Calculated properties

When Cs2Cu5Au13 intermetallic in C2/m is calculated with PBE, the atomic volume is 23 Å^3/atom.

We ran PBEsol on ordered Ga0.5Al0.5N in R3m ((0001) plane strained biaxially by +1.6%) and found that its strain perpendicular to the (0001) plane is -0.648 %.

When AgSnSb2Te5 in P3m1 is calculated with r2SCAN+rVV10, the formation energy from the elements is -0.1 eV per atom.

We ran r2SCAN+rVV10 on VTcI6 (vanadium technetium iodide) in P21/m and found that its atomic volume is 35 Å^3/atom.

When AgBiP2S6 in P-1 is calculated with r2SCAN+rVV10, the mass per unit volume is 4.33 g/cm^3, the decomposition energy (negative if stable) is -11 meV atom⁻¹ and the atomisation energy per atom is 3.48 eV per atom.

We ran r2SCAN+rVV10 on K2BaPb intermetallic in P63/mmc and found that its atomic volume is 47 Å^3/atom.

We ran r2SCAN+rVV10 on antiperovskite Ca3NBi in Pm-3m and found that its CBM effective mass is 0.19 mₑ.

We ran r2SCAN+rVV10 on ZrTiSe2S4 in Pm (remark: or more) and found that its effective hole mass mh* along the direction of largest mass is 50 mₑ.

When MnMoBr6 (manganese molybdenum bromide) in P312 is calculated with r2SCAN+U+rVV10, the mass per unit volume is 4.70 g/cm^3 and the DOS at EF is 0.50 per eV per atom.

When Mn4Ta2O9 (manganese tantalum oxide) in P-3c1 (double counting: following, kelvin: 600) is calculated with PBEsol+DMFT at 600 K, the share of the density of states projected onto magnetic ions at the poorer gap edge in dynamical mean-field theory (0 if there is no gap or a wide band sets it) is 2 %.

When fluorite-type purple gold is calculated with EAM (force field), the C11 is 48.80 GPa, the C12 is 72.59 GPa and the C44 is -35.83 GPa.

When Pb4Ta2TeSe3 in R3m is calculated with r2SCAN+rVV10, the mass per unit volume is 9.87 g/cm^3, the decomposition energy (negative if stable) is 77 meV atom⁻¹, the atomisation energy per atom is 4.45 eV per atom and the DOS at EF is 0.53 per eV per atom.

When a 2D slab of FeSe (ferrous selenide) in P4/nmm (4 ML) is calculated with rev-vdW-DF2 (remark: doubtful), the cleavage energy is 0.4 J/m2.

We ran r²SCAN on KIr2Ge2 (potassium iridium germanide) in P4/mmm and found that its mass per unit volume is 9.33 g/cm^3, its atomisation energy per atom is 4.92 eV per atom and its DOS at EF is 0.239 per eV per atom.

When ordered Zr0.5Ti0.5N in P-6m2 is calculated with LDA, the formation energy from the elements is -2.1 eV per atom.

When BaPdAg intermetallic in P63/mmc is calculated with PBEsol, the net magnetization is 0.0 μB per atom.

We ran r²SCAN on Na3NiO3 in C2/m and found that its calculated Eg^dir is 1.33 eV.

We ran revPBE+D3(BJ) on Ga (elemental gallium) in Cmce (under uniaxial strain of -1% in the [100] direction) (remark: doubtful) and found that its E_strain is 0.013 meV atom⁻¹.

When Cu2Mn2AsPb in P4mm is calculated with SevenNet-l3i5 (machine-learned potential), the G_Hill is 27.15 GPa, the VRH-averaged elastic modulus E is 72.26 GPa, the C11 is 110.8 GPa, the C12 is 46.63 GPa, the C13 is 45.26 GPa and the C33 is 149.5 GPa.

We ran r2SCAN, from the optical spectrum on cubic double perovskite Ba2MgOsO6 and found that its Drude plasma energy ħω_p is 1.60 eV.

When Rb2NaOsO6 (rubidium sodium osmium oxide) in Fmm2 is calculated with r²SCAN, the mass per unit volume is 5.17 g/cm^3 and the atomisation energy per atom is 4.20 eV per atom.

When a 2D slab of HfPtSSe3 in Pm (1-layer) is calculated with MACE-MPA-0+D3(BJ) (machine-learned potential), the cleavage energy is 0.6 J/m2.

We ran PBEsol on antifluorite dirubidium selenide in Fm-3m and found that its G_Hill is 7.03 GPa, its VRH-averaged elastic modulus E is 18.31 GPa, its C11 is 26.74 GPa, its C12 is 9.80 GPa and its C44 is 6.21 GPa.

We ran r²SCAN on TiReMn intermetallic in P-3m1 and found that its solar absorptivity of a planar surface is 38 %, its localised surface plasmon Q factor (−ε1/ε2) for 633 nm light is 0.00, its reflectivity at 633 nm is 65 %, its visible light transmission (VLT) at 10 nm film thickness is 11 %, its ΔR between polarizations at 633 nm is 3 points and its mean imaginary relative permittivity ε″ due to interband transitions in the 800–2500 nm range is 33.9.

We ran r2SCAN+U on CrMoF6 (chromium molybdenum fluoride) in P321 and found that its maximum on-site magnetic moment is 2.39 Bohr magnetons, its net magnetization is 0.00 T and its FM stabilisation energy against the most favourable competing order is -16 meV per magnetic atom.

When a 2D slab of GaS (gallium monosulfide) in R-3m (1-layer) is calculated with PBEsol+D3(BJ), the cleavage energy is 0.4 J/m2.

When Cu2GeSe3 in C2 is calculated with r²SCAN, the mass per unit volume is 5.56 g/cm^3, the atomisation energy per atom is 3.45 eV per atom and the DOS at EF is 0.107 per eV per atom. Experimentally, Cu2GeSe3 (tetragonal) has a density of 5.57 g/cm³ (300 K).

We ran strained cells' stresses (r2SCAN) on ZnBe4S5 (zinc beryllium sulfide) in P21 and found that its input longitudinal modulus for the AMSET calculation is 173 GPa.

We ran phonons alone in r2SCAN, at 300 K on CeSbN in P4/nmm and found that its r2SCAN electron mean free path at 300 K is 10.4 nm.

When CsLuF4 in P4/nmm is calculated with r²SCAN, the atomic volume is 20 Å^3/atom.

We ran r2SCAN+rVV10 on PbS (lead sulphide) in Cmcm and found that its effective hole mass mh* along the direction of largest mass is 1.88 mₑ, its energy separation between the highest and second-highest valence bands at the VBM k-point is 0.77 eV, its minimum CB to CB+1 separation ΔE_min around the CBM is 2.00 eV, its minimum VB1–VB2 splitting over states near the VBM is 0.54 eV and its average in-plane electron effective mass is 1.66 mₑ. Measurements on PbS (Fm-3m) find a hole mass of 0.1 m_e (approximate).

We ran HSE06 on CaSiN2 (calcium silicon nitride) in P212121 and found that its calculated energy gap is 5.4 eV. As measured, CaSiN2 (Pbca) has an optical gap of 4.5 eV (at an unstated temperature, by diffuse reflectance).